crystal	symmetry	system	theory	remark	result	measured
tetragonal Ni9GeAs2	P4/mmm	-	r²SCAN	-	plasma frequency 3.13 eV; rms Fermi velocity ⟨v_F²⟩^(1/2) 2.43 ×10⁵ m/s; ρλ 13.4 ×10⁻¹⁶ Ω m²; minimum plasma energy ħω_p 2.63 eV; highest plasma frequency ω_p in any direction 3.35 eV; product of resistivity and electron mean free path along the most favourable axis 11.4 ×10⁻¹⁶ Ω m²	-
tetragonal Rb2HgO2 (110) on a cubic silicon (111) substrate, coincidence cell 3	-	-	r²SCAN+rVV10	-	shortest distance across the interface 1.60 Å	-
Zn2MoO4(SeO3)	P21	-	GW (G0W0@r²SCAN)	-	calculated bandgap energy 6.2 eV	-
orthorhombic MgFeTi4O10	Amm2	-	r²SCAN+U and HSE06	signs depend on the cell's orientation	piezoelectric coefficient e15 0.22 C m⁻²; piezoelectric coefficient e24 0.01 C m⁻²; piezoelectric coefficient e31 0.12 C m⁻²; piezoelectric coefficient e32 -0.08 C m⁻²; piezoelectric coefficient e33 0.07 C m⁻²	-
trigonal FeRh2O6	P-31m	-	r²SCAN+U	-	Re ε_r at 633 nm wavelength 6.1; imaginary dielectric function ε_2(633 nm) 6.6	-
rhombohedral Sc4CuAgGa2	R-3m	-	r²SCAN	-	imaginary part of the interband dielectric function at 3 eV 11; imaginary part of the interband dielectric function at 5 eV 9.1	-
Ti5S8	C2/m	-	r²SCAN	-	vibrational Helmholtz free energy at 50 K 45 meV per atom; vibrational Helmholtz free energy at 100 K 43 meV per atom; vibrational Helmholtz free energy at 200 K 32 meV per atom; vibrational Helmholtz free energy at 298 K 11 meV per atom; vibrational Helmholtz free energy at 600 K -94 meV per atom; vibrational Helmholtz free energy at 1000 K -292 meV per atom	-
MnInGaAlO6	P31m	-	r²SCAN	-	formation energy -2.2 eV atom⁻¹	-
tetragonal TaMn3Pd12	P4/mmm	-	Meep, on r²SCAN	-	polarization extinction ratio (PER) of the wire grid at 248 nm 21.1 dB; wire-grid transmittance T at λ = 248 nm 47 %	-
orthorhombic BiTiNbO6 (001) surface	Pna21	-	r²SCAN	-	surface energy 0.8 J m-2	-
cubic Cr3IrN	Pm-3m	-	r²SCAN	doubtful	formation energy -0.2 eV atom⁻¹	-
trigonal GeBiSe3	P-31m	-	evGW0@r²SCAN	-	calculated bandgap energy 1.1 eV	-
Sc2ZnN	Cmcm	-	r²SCAN	-	shear modulus μ 57 GPa; Young modulus 147 GPa	-
pyrite-type PtSb2	Pa-3	-	HSE06 + SOC	-	intrinsic charge-carrier density (n_i, 300 K) 1.9e+18 per cm³; intrinsic charge-carrier density (n_i, 600 K) 1.9e+19 per cm³; intrinsic charge-carrier density (n_i, 900 K) 5.9e+19 per cm³	-
α-Al2O3	-	Mn dopant on an Al site (MnAl)	r²SCAN with HSE06 band edges	further charges may be stable	0–0 transition energy for hole capture starting from charge state -1 4.27 eV; d_FC (hole capture, initial charge state -1) 1.46 eV; mean phonon energy of the q → q + 1 hole-capture transition with q = -1 73 meV; lower bound on the Huang–Rhys factor S for hole capture in charge state -1 20.2; crossing-point barrier for nonradiative multiphonon hole capture by the center in charge state -1 1.34 eV; luminescence band maximum for radiative capture of a hole by the defect with charge -1 2.80 eV	-
orthorhombic perovskite CaZrS3	-	missing Zr atom (VZr)	r²SCAN with HSE06 band edges	-	E(4+/2+) - E_VBM 0.38 eV; E_CBM - E(4+/2+) 1.65 eV; E(2+/0) - E_VBM 0.59 eV; E_CBM - E(2+/0) 1.44 eV; E(0/4-) - E_VBM 1.11 eV; E_CBM - E(0/4-) 0.91 eV	-
Zr3Fe2Pd2As4	Pm	-	r²SCAN	-	occupation n_4s per As atom 1.6; arsenic 4s band centre (filled states only, Fermi level at zero) -12.00 eV; occupation n_4p per As atom 3.8; arsenic 4p band centre (filled states only, Fermi level at zero) -4.06 eV	-
orthorhombic Pd4GaSi	Pnma	-	r²SCAN	-	cell volume per atom 15 Å³ per atom	-
tetragonal AgCuHgSnTe4	I-4	-	HSE06+D3	-	cell volume per atom 30 Å³ per atom	-
ADP (NH6PO4)	I-42d	-	r²SCAN	has imaginary modes	clamped-ion dielectric permittivity ε(∞) 2.32; refractive index n 1.52; linear birefringence 0.071; normal-incidence reflectivity from ε_∞ 0.043; electronic polarizability 7.56 Å³ per formula unit; wavenumber of the highest-lying longitudinal polar phonon 3343 cm^-1	refractive index = 1.48 (at 546 nm), size of the birefringence = 0.045 (single crystal, green light, optically negative)
tetragonal Ca2MgAg4In3	P-4m2	-	DFT-LDA	without LO-TO splitting	highest optical phonon frequency at Γ 248 cm^-1	-
tetragonal TmOI	P4/nmm	missing O atom (VO), defect formation energy minimized over growth conditions	r²SCAN+rVV10 with HSE06 band edges	further charges may be stable	ΔH_f (E_F = E_VBM + E_g/2) -0.23 eV	-
Al6N5P	P31m	-	LAK	-	conduction-band effective mass 0.33 m_e	-
Li6O(PO4)Br	F-43m	holes	HSE06 + SOC	The holes are so heavy that they may hop rather than move in bands, which the calculation assumes	Seebeck coefficient S at T = 600 K and doping concentration 1e+18 cm⁻³ 894 μV/K; Seebeck coefficient S at T = 600 K and doping concentration 1e+19 cm⁻³ 696 μV/K; Seebeck coefficient S at T = 600 K and doping concentration 1e+20 cm⁻³ 498 μV/K; Seebeck coefficient S at T = 600 K and doping concentration 1e+21 cm⁻³ 298 μV/K	-
tetragonal ZrRhAg2	I4/mmm	-	r²SCAN	-	shear modulus μ 56.7 GPa; Young modulus 151 GPa; Poisson's ratio ν 0.33; mass density 10 g/cm³; bulk modulus under hydrostatic loading 150 GPa; Ranganathan–Ostoja-Starzewski anisotropy index 1.2	-
Ti3GaO	Cmcm	(110) surface, 8.9 Å film	GGA-PBEsol	-	workfunction 3.6 eV	-
tetragonal FeGa3	P42/mnm	-	r²SCAN	-	cell volume per atom 16 Å³ per atom	volume = 16.07 Å³/atom (diffraction)
cubic Ba2AgTaO6	Fm-3m	-	r²SCAN	-	stiffness coefficient c11 238 GPa; stiffness coefficient c12 88.4 GPa; stiffness coefficient c44 70.2 GPa	-
Ti8OsCu2Te	P-1	-	HSE06+D3	-	formation energy -0.3 eV atom⁻¹	-
tetragonal CeUSbN2	I4mm	-	r²SCAN	-	shortest U–N bond length 2.20 Å; shortest Ce–N bond length 2.34 Å; shortest U–Sb bond length 3.43 Å	-
monoclinic Ag2SiTe3	Cm	-	MGGAC	-	average DOS within approximately ±0.4 eV of the Fermi level 0.323 states/eV per atom	-
orthorhombic Tm2NiSn6	Cmmm	-	r²SCAN	-	formation energy -0.4 eV atom⁻¹	-